Calculated properties

Within r2SCAN, monoclinic Au$_{2}$InSr$_{8}$ (No. 12) is found to have a ΔE$_{hull}$ of 74 meV/atom, an atomization energy per atom of 2.52 eV/atom, a D(E$_{F}$) of 0.71 per eV per atom, a band value of the electronic specific heat coefficient of 18.5 mJ/(mol K²), a crystal density of 4.60 g/cm3 and a ΔE$_{f}$ with SOC of -0.386 eV/atom.
Within r2SCAN, orthorhombic CaCuSi$_{3}$Sr (No. 69) is found to have a ΔE$_{hull}$ of 4 meV/atom, an atomization energy per atom of 4.18 eV/atom, a D(E$_{F}$) of 0.14 per eV per atom, a band value of the electronic specific heat coefficient of 1.92 mJ/(mol K²) and a crystal density of 3.56 g/cm3.
Within r2SCAN, monoclinic BBiPd$_{4}$ (No. 15) is found to have a ΔE$_{hull}$ of 27 meV/atom, an atomization energy per atom of 4.40 eV/atom, a D(E$_{F}$) of 0.30 per eV per atom, a band value of the electronic specific heat coefficient of 4.26 mJ/(mol K²), a crystal density of 11.35 g/cm3 and a ΔE$_{f}$ with SOC of -0.218 eV/atom.
Within r2SCAN, tetragonal Cu$_{2}$F$_{7}$NaTl$_{2}$ (No. 139) is found to have a ΔE$_{hull}$ of 51 meV/atom, an atomization energy per atom of 3.63 eV/atom, a D(E$_{F}$) of 0.15 per eV per atom, a band value of the electronic specific heat coefficient of 4.2 mJ/(mol K²), a crystal density of 6.49 g/cm3 and a ΔE$_{f}$ with SOC of -2.003 eV/atom.
La4Pt3Cu (Pmm2) was studied in r2SCAN, where its ΔE$_{hull}$ equals 8 meV/atom, its atomization energy per atom equals 5.58 eV/atom, its D(E$_{F}$) equals 0.81 per eV per atom, its band value of the electronic specific heat coefficient equals 15.28 mJ/(mol K²), its crystal density equals 9.87 g/cm3 and its ΔE$_{f}$ with SOC equals -0.975 eV/atom.
Within r2SCAN, Sc2ZrTiP4 (P2/m) is found to have a ΔE$_{hull}$ of 48 meV/atom, an atomization energy per atom of 5.52 eV/atom, a D(E$_{F}$) of 0.47 per eV per atom, a band value of the electronic specific heat coefficient of 8.96 mJ/(mol K²) and a crystal density of 4.11 g/cm3.
orthorhombic Al$_{8}$Co$_{2}$Rh (No. 71) was studied in r2SCAN, where its ΔE$_{hull}$ equals 87 meV/atom, its atomization energy per atom equals 4.40 eV/atom, its D(E$_{F}$) equals 0.21 per eV per atom, its band value of the electronic specific heat coefficient equals 5.4 mJ/(mol K²) and its crystal density equals 4.78 g/cm3.
tetragonal Ir$_{2}$Nb$_{3}$Pd (No. 123) was studied in r2SCAN, where its ΔE$_{hull}$ equals 32 meV/atom, its atomization energy per atom equals 6.78 eV/atom, its D(E$_{F}$) equals 0.79 per eV per atom, its band value of the electronic specific heat coefficient equals 11.16 mJ/(mol K²), its crystal density equals 13.35 g/cm3 and its ΔE$_{f}$ with SOC equals -0.499 eV/atom.
monoclinic Rh$_{4}$SnZr$_{3}$ (No. 6) was studied in r2SCAN, where its ΔE$_{hull}$ equals 85 meV/atom, its atomization energy per atom equals 6.05 eV/atom, its D(E$_{F}$) equals 0.52 per eV per atom, its band value of the electronic specific heat coefficient equals 9.76 mJ/(mol K²), its crystal density equals 9.36 g/cm3 and its ΔE$_{f}$ with SOC equals -0.785 eV/atom.
Within r2SCAN, Ag4Ga (Fdd2) is found to have a ΔE$_{hull}$ of 31 meV/atom, an atomization energy per atom of 2.85 eV/atom, a D(E$_{F}$) of 0.25 per eV per atom, a band value of the electronic specific heat coefficient of 2.90 mJ/(mol K²) and a crystal density of 9.72 g/cm3.
Within r2SCAN, orthorhombic B$_{7}$Ho$_{3}$Re (No. 63) is found to have a ΔE$_{hull}$ of 0.0 meV/atom, a D(E$_{F}$) of 0.30 per eV per atom, a band value of the electronic specific heat coefficient of 7.9 mJ/(mol K²), a crystal density of 9.79 g/cm3 and a total moment (4f moments not included) of 0.24 μB per formula unit.
Within r2SCAN, rhombohedral Ir$_{3}$MgSi$_{7}$ (No. 167) is found to have a ΔE$_{hull}$ of 1 meV/atom, an atomization energy per atom of 5.60 eV/atom, a D(E$_{F}$) of 0.26 per eV per atom, a band value of the electronic specific heat coefficient of 6.8 mJ/(mol K²), a crystal density of 8.14 g/cm3 and a ΔE$_{f}$ with SOC of -0.521 eV/atom.
Within r2SCAN, Sr3Pt3Sn (Cmcm) is found to have a ΔE$_{hull}$ of 54 meV/atom, an atomization energy per atom of 4.56 eV/atom, a D(E$_{F}$) of 0.59 per eV per atom, a band value of the electronic specific heat coefficient of 9.73 mJ/(mol K²), a crystal density of 8.84 g/cm3 and a ΔE$_{f}$ with SOC of -0.850 eV/atom.
In experiments on GeMn (P213), the Sommerfeld coefficient is 16 mJ/(mol K²). Within r2SCAN, hexagonal GeMn (No. 194) is found to have a ΔE$_{hull}$ of 30 meV/atom, an atomization energy per atom of 3.68 eV/atom, a D(E$_{F}$) of 0.27 per eV per atom, a band value of the electronic specific heat coefficient of 1.26 mJ/(mol K²) and a crystal density of 6.50 g/cm3.
Within r2SCAN, hexagonal Ge$_{2}$PtY$_{3}$Zn$_{3}$ (No. 189) is found to have a ΔE$_{hull}$ of 0.0 meV/atom, an atomization energy per atom of 4.25 eV/atom, a D(E$_{F}$) of 0.37 per eV per atom, a band value of the electronic specific heat coefficient of 7.83 mJ/(mol K²), a crystal density of 7.55 g/cm3 and a ΔE$_{f}$ with SOC of -0.890 eV/atom.
orthorhombic B$_{2}$Ti$_{2}$Zn (No. 65) was studied in r2SCAN, where its ΔE$_{hull}$ equals 8 meV/atom, its atomization energy per atom equals 5.42 eV/atom, its D(E$_{F}$) equals 0.28 per eV per atom, its band value of the electronic specific heat coefficient equals 3.35 mJ/(mol K²) and its crystal density equals 5.45 g/cm3.